DFT results

[HSE06 hybrid DFT] AgAl (#198): cell volume per atom = 16.9 Å3/atom [lab value: AgAl (R-3m): volume 17.18 Å³/atom (diffraction)]
[optB88-vdW] half-Heusler NbRuSb (#216): cell volume per atom = 20.0 Å3/atom
[r2SCAN meta-GGA] Zr5TaN6 (#12): minimum tantalum–nitrogen bond distance d_min = 2.23 Å, minimum zirconium–nitrogen bond distance d_min = 2.27 Å
[HSE06 hybrid DFT] Ag15CuBe8Ge8O32 (C2): ΔE_f = -1.37 eV/atom
[HSE06 hybrid DFT] Sr3HfV2O9 (#5): computed E_g (direct) = 2.32 eV, computed band gap with SOC = 2.22 eV
[r2SCAN+rVV10 shifted to the HSE06 gap] Ca2TeAt2 (#164): n_∞ = 2.22, electronic dielectric constant = 4.92, RI at 589 nm = 2.34, optical anisotropy Δn in the long-wavelength limit = 0.010, birefringence Δn at 589 nm = 0.017, Abbe coefficient = 13
[r2SCAN shifted to the HSE06 gap] Mg2PaPuO8 (#65): RI at 589 nm (along a) = 2.38, refractive index for 589 nm light polarised parallel to the b-axis = 2.11, RI at 589 nm (along c) = 2.50
[r2SCAN meta-GGA] La8RhPt5 (#82): minimum lanthanum–rhodium bond distance d_min = 2.85 Å, minimum lanthanum–platinum bond distance d_min = 2.91 Å
[HSE06 + spin-orbit coupling] Th(NO3)2(OH)2·2H2O (#15), negative charge carriers (e⁻) (remark: The electrons are so heavy that they may hop rather than move in bands, which the calculation assumes): Seebeck coefficient at 300 K and a carrier concentration of 1e+18 cm⁻³ = -687 uV/K, Seebeck coefficient at 300 K and a carrier concentration of 1e+19 cm⁻³ = -489 uV/K, Seebeck coefficient at 300 K and a carrier concentration of 1e+20 cm⁻³ = -291 uV/K, Seebeck coefficient at 300 K and a carrier concentration of 1e+21 cm⁻³ = -101 uV/K
[r2SCAN meta-GGA] SrAg(SO4)2 (#2), T/K = 300: phonon frequency at 50% of cumulative κ_lat (grain size 100 nm) = 59 cm^-1, phonon frequency at 90% of cumulative κ_lat (grain size 100 nm) = 179 cm^-1
[r2SCAN+U and HSE06] MnAlF5 (#15): highest polar longitudinal optical phonon frequency = 792 cm^-1
[r2SCAN meta-GGA] Ni6GaAs (P4/mmm): magnetic moment per atom = 0.06 μB/atom